Simulation summary

Formula & Symmetry & Case & Method & Remark & Result & expt. \\
\hline
MgAuBiTe3 & P21/m & (100) surface, 8.4 Å film & TM & - & conduction band minimum below the vacuum level 3.83 eV & - \\
AgSnSbTe3 & P21/m & - & HSE06 & - & theoretical Eg 0.59 eV & - \\
monoclinic AlWO4 & C2/m & +2% biaxial strain in (001), no Poisson relaxation & HSE06 & - & theoretical minimum vertical band gap 2.347 eV; avg. in-plane stress (+ = tension) 11.60 GPa & - \\
triclinic Te2O3F2 & P-1 & chlorine substituting for oxygen (Cl_O), Wyckoff position 2i (0.01, 0.87, 0.7), at the chemical potential limit that most favours the defect & r2SCAN+rVV10 with HSE06 band edges & further charges may be stable & formation energy E_f of the defect with charge +1 for a Fermi level at the top of the valence band -1.16 eV & - \\
orthorhombic barium trisulfide & Aea2 & [010] axis strained uniaxially by +2.4% & OFR2 & - & atomic volume 27.3 Å³ per atom & unstrained BaS3 (P21212): volume 24.16 Å³/atom (diffraction) \\
simple cubic phosphorus & - & - & r2SCAN+D3(BJ) & - & theoretical density 3.649 g cm⁻³; mean NN distance 2.416 Å; a-axis lattice constant 2.416 Å; mean radius of the first coordination shell around the phosphorus site 2.416 Å & P (white (cubic), I-43m): density 1.83 g/cm³ \\
Ga2TaAsO8 & Cmmm & -1.2% biaxial strain in the (010) plane & r2SCAN & - & lowest q = 0 optical phonon frequency ν_opt (minus sign if imaginary) -77.47 cm⁻¹; ⟨ε∞⟩ 4.452; directionally averaged long-wavelength refractive index 2.110 & - \\
monoclinic ZnHg2Te3 & Cc & iron substituting for zinc (Fe_Zn) & r2SCAN+rVV10 with HSE06 band edges & - & zero-phonon line for electron capture in charge state +1 0.40 eV; dFC (electron capture, initial charge state +1) 0.10 eV; luminescence band maximum for radiative capture of an electron by the defect with charge +1 0.29 eV; emission FWHM at 300 K for electron capture in charge state +1 0.17 eV & - \\
monoclinic VTiNd2O6 & P21/c & - & r2SCAN & - & theoretical density 6.67 g cm⁻³; energy above the convex hull of competing phases -32 meV/atom & - \\
Ga2Al2N3P & Cmm2 & - & SCAN & - & theoretical minimum vertical band gap 0.415 eV & - \\
monoclinic RbKOHBr & P21/m & - & r2SCAN+rVV10 & - & absolute value of the nuclear quadrupole coupling constant of bromine 14.9 MHz; highest pure quadrupole resonance frequency of bromine 7.53 MHz & - \\
Sn2TeSe6 & C2/m & - & HSE06+SOC & - & intrinsic σ/τ at 300 K 3.2e-05 ×10¹⁸ per Ω m s; intrinsic σ/τ at 600 K 0.028 ×10¹⁸ per Ω m s; intrinsic σ/τ at 900 K 0.35 ×10¹⁸ per Ω m s & - \\
monoclinic SnAg4 & P21/m & - & r2SCAN+rVV10 & - & theoretical density 10.09 g cm⁻³; energy above the convex hull of competing phases 1 meV/atom; cohesive energy Ec 3.23 eV atom⁻¹; density of states at the Fermi level 0.25 per eV per atom & SnAg4 (Mg type (hP2), P63/mmc): density 10 g/cm³ \\
hexagonal CuPtNb(11-20) surface & P-6m2 & thickness t = 10.8 Å & HSE06 & - & electronic density of states near the Fermi level (within about 0.2 eV) 0.646 states/eV per atom & - \\
Ni3Ag3Sn2 & R-3m & (11-20) surface, 6.5 Å film & HSE06 & - & work function Φ 4.51 eV & - \\
tetragonal Sn3Au2In2 & I4/mmm & - & PET-OMat-S (machine-learned potential) & - & ΔEf -0.05 eV atom⁻¹ & - \\